GGA-PBEsol run on CsCl-type LiAg [Pm-3m, #221], -1% biaxial strain parallel to (110) finished: density of states within about 0.2 eV of the Fermi level = 0.293 states/eV per atom, mean Fermi velocity = 10.19 10⁵ m/s, Drude plasma energy (mean over directions) = 7.747 eV, resistivity times mean free path, ρλ (mean over directions) = 9.283 10⁻¹⁶ Ω m², energy relative to the unstrained cell = 0.704 meV/atom, mean in-plane stress, positive in tension = -0.865 GPa
GGA-PBE run on Eu2MgZn [Fm-3m, #225] finished: largest atomic moment = 6.88 μB, magnetisation = 0.00 T, size of the spin polarisation at Fermi level = 0.0 %, lead of parallel spins over the best other order = -38 meV per magnetic atom
r2SCAN+U, by a search for non-collinear orders run on NaMoO2 [R-3m, #166] finished: net moment with spins free to turn = 0.00 μB per formula unit
GGA-PBEsol run on ScGaAlN3 [P3m1, #156] finished: volume = 9.7 Å³/atom
GGA-PBEsol run on SrCa3Zn2N4 [Amm2] (remark: doubtful) finished: hole mass (harmonic mean over directions) = 0.762 m_e
GGA-PBE run on delafossite AgInO2 [R-3m] finished: volume = 15.6 Å³/atom; vs expt.: volume 14.63 Å³/atom (diffraction)
r²SCAN run on ScTi4S5 [P-6m2, #187] (remark: the magnetic order is undecided) finished: largest atomic moment = 0.37 μB, magnetisation = 0.00 T, size of the spin polarisation at Fermi level = 0.0 %, lead of parallel spins over the best other order = 0.0 meV per magnetic atom
PET-OMat-S (machine-learned potential) run on GaBP2 [P3m1], -0.5% biaxial strain in the (0001) plane finished: energy relative to the unstrained cell = 0.540 meV/atom, mean in-plane stress, positive in tension = -1.121 GPa
r²SCAN run on CaV2O6 [C2/m] finished: bulk modulus = 34 GPa; vs expt.: bulk modulus 49.1 GPa (powder, high-pressure synchrotron X-ray diffraction)
r2SCAN+rVV10 run on NaLiBeO2 [Pbcm, #57] finished: energy of formation = -2.22 eV/atom
GGA-PBEsol run on ScSe [P6_3/mmc, #194] finished: phonon-limited resistivity at 300 K along the best direction = 26.62 μΩ cm, ratio of the highest to the lowest resistivity by direction = 1.51, phonon-limited resistivity at 77 K by Ziman's formula = 4.79 μΩ cm, rise of the phonon-limited resistivity with temperature at 300 K = 0.37 % per K, Drude lifetime of the electrons at 300 K = 10.6 fs, plasma energy in PBEsol = 3.67 eV
HSE run on Tl2Ag2HfSe4 [C2/m, #12] finished: calculated least direct gap = 1.10 eV